First-principles data

Al₄CoLa [Pmma, No. 51], (001) surface, top layer La, then 2 Al by r2SCAN -> E_vac − EF 3.05 eV
B₃TaTi [Cmcm, No. 63], (001) surface, 9.2-Å-thick slab by r2SCAN+SOC -> E_vac − EF 4.29 eV
Mg₂PdPt₂Sc₂Zn [P-4m2, No. 115], (001) surface, top layer ScMg, then PdPt by r2SCAN -> E_vac − EF 3.40 eV
ordered Zr₀.₇₅Ti₀.₂₅N [R-3m, No. 166], (01-15) surface by PBEsol -> E_vac − EF 2.75 eV
Al₂InNi₃ [P4/mmm, No. 123], (110) surface, 4.1-Å-thick slab by r2SCAN+rVV10 -> E_vac − EF 4.73 eV
MgO₆Ru₂ [P321, No. 150], (10-11) surface, top layer Ru, then RuO₃ by r2SCAN -> E_vac − EF 6.03 eV
B₆V₅ [Cmmm, No. 65], (111) surface by r2SCAN+rVV10 -> E_vac − EF 4.73 eV
PSi₂Ti₆ [P-62m, No. 189], (11-21) surface, top layer TiP, then Ti by r2SCAN -> E_vac − EF 3.64 eV
vysotskite (palladium sulfide) [P4₂/m, No. 84], (100) surface, top layer 2 S, then 3 Pd by r2SCAN -> E_vac − EF 4.80 eV
δ′-Ti2N [I41/amd], (001) surface by r2SCAN -> E_vac − EF 3.59 eV
CsCl-type ScZn, (211) surface by r2SCAN -> E_vac − EF 3.55 eV
Ca122 (CaFe₂As₂) [I4/mmm, No. 139], (001) surface, top layer half a layer of Ca, then As by r2SCAN -> E_vac − EF 1.77 eV; vs experiment: work function 2.7 eV (122-type iron arsenide, (001) face, photoemission spectroscopy)
SrIr2Sb2 [P4/nmm], (103) surface by r2SCAN -> E_vac − EF 3.91 eV
Co₄Ga₃Hf₂ [C2/m, No. 12], (001) surface, 7.8-Å-thick slab by r2SCAN (remark: doubtful) -> E_vac − EF 4.84 eV
As₂BaCr₂ [I4/mmm, No. 139], (103) surface, top layer Cr, then As by r2SCAN -> E_vac − EF 3.55 eV
Au₃In₃Sn₂ [Pmm2, No. 25], (110) surface, 4.8-Å-thick slab by HSE06 -> E_vac − EF 4.49 eV
Ni₅Sb₂ [C2/m, No. 12], (100) surface, top layer NiSb, then NiSb, 2 Ni and 2 Ni by r2SCAN -> E_vac − EF 4.48 eV
GeHfRh₂ [I4/mmm, No. 139], (114) surface by r2SCAN -> E_vac − EF 3.97 eV
La₃Ni₃Si₇ [Amm2, No. 38], (001) surface, top layer Ni, then 2 Si by r2SCAN -> E_vac − EF 4.54 eV
NiPt₂V [Pmmn, No. 59], (011) surface, NSP calculation by r2SCAN -> E_vac − EF 4.35 eV
CuNiSc [Imma, No. 74], (110) surface, NSP calculation by r2SCAN -> E_vac − EF 3.57 eV
GePtSr₂ [P2₁/m, No. 11], (001) surface, top layer Sr, then Ge by r2SCAN -> E_vac − EF 1.94 eV
Al₂BaZn₃ [Cmcm, No. 63], (111) surface by r2SCAN+rVV10 -> E_vac − EF 2.98 eV
CuHoSi [P6₃/mmc, No. 194], (10-12) surface, top layer CuSi, then 2 Ho by r2SCAN -> E_vac − EF 3.26 eV